PBE gives Ba2SrZr3O9 (space group Cmmm) (on the lattice of Ba2SrTi3O9) a calculated smallest direct gap of 3.433 eV. r²SCAN+rVV10 gives 1T-CrTe₂ (space group No. 164) a density of 6.54 g/cm³, an energy above competing phases of 18 meV/atom, a cohesive energy of 3.28 eV/atom and a states at Fermi level of 0.43 per eV per atom. PBEsol gives rutile-type RuO₂ (remark: without LO-TO splitting) a highest zone-center phonon of 716 cm-1. Experimentally, RuO2 (P42/mnm) has a highest zone-centre phonon of 716 cm⁻¹ (rutile, single crystal, B2g, highest of Raman-active modes only, Raman scattering). r²SCAN+rVV10 gives RuPo₂ (space group No. 58) a magnetic moment of 0.00 μB/atom. r²SCAN+U gives MnSnO₄ (space group No. 14) a largest atomic moment of 2.61 μB, a magnetisation of 0.00 T and a lead of parallel spins over the best other order of -8.2 meV per magnetic atom. PBE predicts that Cd₂SnSiO₆ (space group No. 146) (remark: doubtful) has a hole mass (harmonic mean over directions) of 1.465 m_e. r²SCAN+U gives Co₂P₃O₁₀ (space group No. 4) a formation energy of -2.09 eV/atom. r²SCAN gives Sr₂LuAlO₅ (space group No. 46) a volume of 14.6 Å³/atom. r²SCAN+D4 predicts that ArCuSe (space group No. 129) has a volume of 26.0 Å³/atom. PBEsol predicts that rock-salt TiN (space group Fm-3m) has a logarithmic mean energy of the phonons that couple of 36.2 meV, a London penetration depth without defects of 32 nm, a coherence length without defects of 71 nm, a spread of the superconducting gap over the Fermi surface of 41 % and a product of λ and the phonons' mean square energy of 1252 meV². PBE gives Eu4H2O3 (space group P-3m1) a volume of 15.4 Å³/atom. PBEsol predicts that Si: silicon with 3 N added, in charge state −1, structure c50244 has an energy from the start of -3.61 eV. MACE-MPA-0 (machine-learned potential) predicts that rutile SnO₂ (shear strain of +2.4% between the [001] and [100] directions) has a lowest optical phonon at the zone centre (negative if imaginary) of 112.1 cm⁻¹. GFN1-xTB (tight binding) predicts that zinc blende BAs (under 2.5 GPa) has a volume of 12.9 Å³/atom. Experiment gives BAs (F-43m) at ambient pressure a volume of 13.63 Å³/atom (diffraction). rev-vdW-DF2 predicts that an atomically thin sheet of matlockite-type PbFBr (layer number N = 1) has a cleavage energy of 0.35 J/m2. r²SCAN predicts that ScRu₂Si₂ (space group No. 139) has a calculated band gap of 0.00 eV.